Simulation summary

Experiment gives unstrained In (I4/mmm) a volume of 26.14 Å³/atom (diffraction). Calculations on face-centered tetragonal indium metal (ε_[100] = -1.2%, uniaxial) with PBE+D3 yield an atomic volume of 26.5 Å3/atom.
With r²SCAN, we obtain for Zr2CuC in P6_3/mmc an atomic volume of 15.9 Å3/atom.
Calculations on ZrO(C4O4) in P4/m with r²SCAN yield an atomic volume of 14.8 Å3/atom.
With r2SCAN+rVV10, we obtain for Ru2CoNi3Al6 in Cmmm an atomic volume of 12.1 Å3/atom.
With r²SCAN, we obtain for 211 MAX phase Ti2AlC (-1% (0001) biaxial strain) an atomic volume of 13.6 Å3/atom.
With r²SCAN, we obtain for SrHg2F6 in Immm an atomic volume of 14.9 Å3/atom.
In the lab, RbY(SeO3)2 (Pnma) shows a volume of 17.33 Å³/atom (298 K, diffraction). With r²SCAN, we obtain for RbY(SeO3)2 in Pnma an atomic volume of 17.6 Å3/atom.
In experiments on LiZr2(PO4)3 (P21/c), the volume is 13.55 Å³/atom (diffraction). Calculations on NASICON-type LZP in R-3c with r²SCAN yield an atomic volume of 13.8 Å3/atom.
Measurements on Ta3Au (Pm-3n) find a volume of 17.78 Å³/atom (diffraction). Calculations on A15 Ta3Au with PET-OMAD-S (machine-learned potential) yield an atomic volume of 17.3 Å3/atom.
Calculations on rock-salt hafnium(IV) carbide in Fm-3m (at 16 gigapascals) with GGA-PBEsol yield an atomic volume of 11.5 Å3/atom.
With r²SCAN, we obtain for Lu3O4Cl in P4/mmm an atomic volume of 16.0 Å3/atom.
With r2SCAN+rVV10, we obtain for Ag3IBr3Cl in C2/m an atomic volume of 26.5 Å3/atom.
As measured, SiC (P63mc) has a volume of 10.34 Å³/atom (diffraction). Calculations on wurtzite carborundum with r2SCAN+D4 yield an atomic volume of 10.3 Å3/atom.
Measurements on unstrained AlN (P63mc) find a volume of 10.43 Å³/atom (diffraction). Calculations on 2H-aluminium nitride (ε_[11-20] = -2.25%, uniaxial) with GGA-PBEsol yield an atomic volume of 10.4 Å3/atom.
Experiment gives unstrained Na3Sb (P63/mmc) a volume of 29.48 Å³/atom (diffraction). With DFT-LDA, we obtain for hexagonal trisodium antimonide (-1% (0001) biaxial strain) an atomic volume of 26.8 Å3/atom.
Calculations on Ga3NP2 in I-4m2 (+0.75% (001) biaxial strain) with PET-OMat-S (machine-learned potential) yield an atomic volume of 17.6 Å3/atom.
Calculations on K3Ba3SbP2 in P-62m with r2SCAN+rVV10 yield an atomic volume of 34.9 Å3/atom.
With r²SCAN, we obtain for RbBa3As2H in Imm2 an atomic volume of 32.8 Å3/atom.
As measured, Li3Ga2 (R-3m) has a volume of 15.30 Å³/atom (diffraction). With GGA-PBEsol, we obtain for Li3Ga2 in R-3m an atomic volume of 14.6 Å3/atom.
Calculations on GaTeI in Pnnm with HSE06+D3 yield an atomic volume of 32.7 Å3/atom.
With r2SCAN+rVV10, we obtain for Cs2TeS2 in Imm2 an atomic volume of 35.0 Å3/atom.
Experimentally, unstrained GeTe (Fm-3m) has a volume of 27.16 Å³/atom (diffraction). Calculations on alpha-germanium(II) telluride (-2.4% (0001) biaxial strain) with GGA-PBE yield an atomic volume of 27.2 Å3/atom.
With r2SCAN+rVV10, we obtain for DyZrSb in I4/mmm an atomic volume of 25.0 Å3/atom.
Calculations on AuSi3P3 in R3m with r2SCAN+rVV10 yield an atomic volume of 20.0 Å3/atom.
With r²SCAN, we obtain for BaRh in Cmcm an atomic volume of 30.4 Å3/atom.
Calculations on SiGe in P-6m2 (+3.6% biaxial strain in the (0001) plane) with DFT-LDA yield an atomic volume of 21.9 Å3/atom.
Calculations on K2CoSiO4 in I-4 with r²SCAN yield an atomic volume of 14.3 Å3/atom.
With r2SCAN+rVV10, we obtain for AgBi2SbO6 in R3 an atomic volume of 14.3 Å3/atom.
With r²SCAN, we obtain for Ge2O in P-3m1 (remark: doubtful: it relaxed to a cell whose proportions differ from the given one's by over 8%) an atomic volume of 15.0 Å3/atom.
With r2SCAN+U, we obtain for Na8V15O27 in Cm an atomic volume of 10.9 Å3/atom.
With GGA-PBE, we obtain for Ti2V3Ir2Al in P-4m2 an atomic volume of 14.5 Å3/atom.
Experiment gives NaMgBO3 (C2/c) a volume of 10.02 Å³/atom (295 K, diffraction). With GGA-PBEsol, we obtain for NaMgBO3 in C2/c an atomic volume of 10.0 Å3/atom.